First-principles data

[r2SCAN] hexagonal SmAuPb (space group P63/mmc): electrons per atom (filled shells, Sm 5d) = 2.1, band centre from the Fermi level (filled shells, Sm 5d) = -2.38 eV, electrons per atom (filled shells, Au 5d) = 9.6, band centre from the Fermi level (filled shells, Au 5d) = -4.93 eV, electrons per atom (filled shells, Pb 6s) = 1.5, band centre from the Fermi level (filled shells, Pb 6s) = -9.25 eV
[HSE06] RuSeF (space group P3m1): net magnetic moment = 0.33 μB/atom
[HSE06] Mg2WMoO6 (space group P21/c): sizes of the largest moments within atomic spheres (Mo) = 1.70 μB, sizes of the largest moments within atomic spheres (W) = 0.49 μB
[r2SCAN] orthorhombic Mg2AsN3 (space group Cmc21): percent change of axes for 1 percent of volume (a) = 0.25, percent change of axes for 1 percent of volume (b) = 0.28, percent change of axes for 1 percent of volume (c) = 0.47
[r2SCAN] trigonal Rb4Hf5O12 (space group P-3m1): r2SCAN gap without the coupling = 4.23 eV
[r2SCAN+rVV10 shifted to the HSE06 gap] monoclinic C3H3N5O4 (space group P21/c): onset of direct absorption at 1 per μm = 4.41 eV, calculated onset above band gap = 0.09 eV, onset of direct absorption at 10 per μm = 4.45 eV, direct absorption at 589 nm = 0.00 per μm, efficiency of an ideal solar cell 0.5 μm thick by direct absorption = 0.0 %
[r2SCAN+rVV10] triclinic AlSO2Cl3 (space group P-1): electrons per atom (filled shells, O 2p) = 4.9, band centre from the valence band top (filled shells, O 2p) = -4.13 eV
[r2SCAN+rVV10] monoclinic Na3Ce2PuTe6 (space group C2/m): cohesive energy = 4.06 eV/atom, density = 5.67 g/cm³
[r2SCAN with HSE06 band edges] monoclinic ScVO2(SeO3)2 (space group P21/c), nitrogen at the oxygen position (N_O), 4e (0.5, 0.57, 0.97), under optimal growth conditions for forming this defect: formation energy with Fermi level at valence band top (charge +3) = 3.08 eV, formation energy with Fermi level at valence band top (charge +2) = 2.87 eV, formation energy with Fermi level at valence band top (charge +1) = 3.37 eV, formation energy with Fermi level at valence band top (charge 0) = 4.21 eV, formation energy with Fermi level at valence band top (charge -1) = 5.78 eV
[SevenNet-0 (machine-learned potential)] Ba4As2HBr (space group R-3m), +3% biaxial strain in the (0001) plane, other dimensions held (remark: doubtful: it relaxed to a cell whose proportions differ from the given one's by over 8%; without LO-TO splitting): highest zone-center phonon frequency = 597 cm-1
[HSE06] tetragonal Ba2SrCu2HgO6 (space group P4/mmm): calculated least direct gap = 2.59 eV, calculated band gap with spin-orbit coupling = 1.64 eV
[r2SCAN] Ba4LaPt3O12 (space group C2/m): elastic constant (C11) = 144 GPa, elastic constant (C12) = 61.5 GPa, elastic constant (C13) = 88.6 GPa, elastic constant (C22) = 148 GPa, elastic constant (C23) = 84.2 GPa, elastic constant (C33) = 198 GPa
[PBEsol] monoclinic CuAgGe2N2O2 (space group Pm): bulk modulus = 72 GPa
[HSE06] Ce3(BO3)S3 (space group P-1): calculated band gap = 2.13 eV
[PBEsol] BaTiV2O8 (space group P-3m1): mean electron effective mass = 1.03 m_e
[r2SCAN+rVV10] TmIn3(100) on a Rb2PbCl6(100) substrate (remark: this method failed a lab check: work of separation): work of separation = 0.35 J/m²
[r2SCAN with spin–orbit coupling] Ca2Al(SO4)2ClF2·4H2O (space group I4/m), electrons: Seebeck coefficient at 300 K (doping 1e+18 per cm³) = -408 μV/K, Seebeck coefficient at 300 K (doping 1e+19 per cm³) = -216 μV/K, Seebeck coefficient at 300 K (doping 1e+20 per cm³) = -70 μV/K
[r2SCAN with HSE06 band edges] tetragonal SrLaGaO4 (strontium lanthanum gallate) (space group I4mm), strontium vacancy (V_Sr) (remark: further charges may be stable): emission width at 300 K (electron capture at charge -1) = 0.67 eV
[r2SCAN] tetragonal Ti4VGe3(101) (space group I4/mcm), 11.1 Å thin film: work function = 3.85 eV
[r2SCAN] monoclinic Ca2Pt2Al3 (space group C2/m): mean Bader basin volume (Ca) = 14.3 Å³, mean Bader basin volume (Pt) = 37.3 Å³, mean Bader basin volume (Al) = 12.7 Å³
[r2SCAN] La2Pd3AgSi4 (space group P-4m2): formation energy = -0.81 eV/atom
[r2SCAN+rVV10] orthorhombic CdAs2 (cadmium diarsenide) (space group Pna21): formation energy = -0.11 eV/atom; vs lab value: CdAs2 (I4122): formation enthalpy -23.4 kJ/mol (emf of a molten-salt cell)
[r2SCAN+rVV10] Cu3TaTe4(110) on a CuInSe2(110) substrate: work of separation = 0.616 J/m², shortest distance across = 2.34 Å, interface dipole = -0.179 eV
[r2SCAN] orthorhombic MgV2O5 (space group Cmcm), pressure: 12 GPa: volume = 11.5 Å³/atom